Calculated properties

Sn₂GeSSe₅ (P3m1, #156) by r²SCAN+rVV10 → computed smallest direct gap 0.638 eV
paraelectric Al₂BaO₄, +3% uniaxial strain along [0001], other dimensions held by B1WC → computed smallest direct gap 5.535 eV; vs observed: unstrained Al2BaO4 (P63): band gap = 5.8 eV (approximate)
ordered Ba₀.₅Sr₀.₅Cl₂ (P4/mmm, #123), +1.6% biaxial strain in the (110) plane by PBEsol → computed smallest direct gap 4.973 eV
GaNaSbH (P6₃mc, #186) by r2SCAN → computed smallest direct gap 1.414 eV
Cu2GeS3 (Imm2), -2.25% uniaxial strain along [010] by HSEsol (remark: doubtful) → computed smallest direct gap 0.769 eV; vs observed: unstrained Cu2GeS3 (Cc): band gap = 1.59 eV (exciton photoluminescence)
PtCaP (Pmc2₁, #26), (110) face, 7.7 Å film by HSE06 → computed smallest direct gap 0.338 eV
CdBeSe₂ (Pmn2₁, #31) by HISS → computed smallest direct gap 2.834 eV
CdSrBaSb₂ (Cmc2₁, #36) by LDA → computed smallest direct gap 0.499 eV
Al₂AuAgO₄ (P6̄m2, #187), +3% uniaxial strain along [0001] by PBEsol+D3 → computed smallest direct gap 1.785 eV
InLaTe₂ (R3m, #160), -2% uniaxial strain along [11-20] by LDA (remark: doubtful: the gap is so narrow that the bands may be crossed or inverted) → computed smallest direct gap 0.944 eV
AuKI₂ (C2/m, #12), on the lattice of TlAuI2 by B1WC → computed smallest direct gap 4.037 eV
Al6P3SbAs2 (Cm), on the lattice of Ga6P3SbAs2 by TASK → computed smallest direct gap 2.108 eV
ordered AlAs₀.₅Sb₀.₅ (P3m1, #156) by AM05 → computed smallest direct gap 0.309 eV
Zr₃SSe₅ (P3m1, #156), at 1 GPa by GW (G₀W₀@HSE06) → computed smallest direct gap 1.898 eV
montroydite (HgO) (Pnma, #62) by PBEsol+D3 → computed smallest direct gap 1.620 eV
TiSi₃C₄ (R3m, #160) by PBEsol → computed smallest direct gap 1.543 eV
HfSrSe₃ (P1̄, #2), on the lattice of BaHfSe3 by DD-r²SCANH → computed smallest direct gap 1.500 eV
AlGaInP₃ (C222₁, #20) by HSE06 → computed smallest direct gap 2.314 eV
B₆AsP₃Sb₂ (P1, #1) by HSE12s → computed smallest direct gap 1.496 eV
SiH₃F (P2₁/c, #14), +0.75% shear strain between [001] and [010] by LDA → computed smallest direct gap 5.650 eV
rhombohedral perovskite NbKO₃ by GW (G₀W₀@HSE06) → computed smallest direct gap 5.136 eV
AgYSrS₃ (Cmcm, #63) by rVV10 → computed smallest direct gap 1.956 eV
SrMgS2O8 (R-3), -1.5% biaxial strain in the (0001) plane by HISS → computed smallest direct gap 9.589 eV, energy relative to the unstrained cell 2.250 meV/atom, mean in-plane stress, positive in tension -2.083 GPa
MgAt2 (P42/nmc) by HSE06+D3 → computed smallest direct gap 3.129 eV
Sr3In2O6 (I4/mmm), +1.5% biaxial strain in the (001) plane, other dimensions held by r2SCAN → computed smallest direct gap 1.978 eV
N (Cmcm, #63) by GLLB-SC → computed smallest direct gap 11.42 eV; vs observed: N2 (Pa-3): optical gap = 8.5 eV (film, 6 K, VUV absorption)
VInO₄-V by AM05 → computed smallest direct gap 1.658 eV
In6AlSb7 (R3m), +0.75% uniaxial strain along [1-100] by HSE06 → computed smallest direct gap 0.452 eV
MgHgSn2As4 (I-4) by LAK → computed smallest direct gap 0.403 eV
HgCuAgGeS₄ (I4̄, #82) by HSE06 → computed smallest direct gap 1.119 eV
Hf3Zr2S4Se6 (Cm) by LDA → computed smallest direct gap 0.463 eV
scheelite-type ZnSrF₄ by LDA → computed smallest direct gap 4.997 eV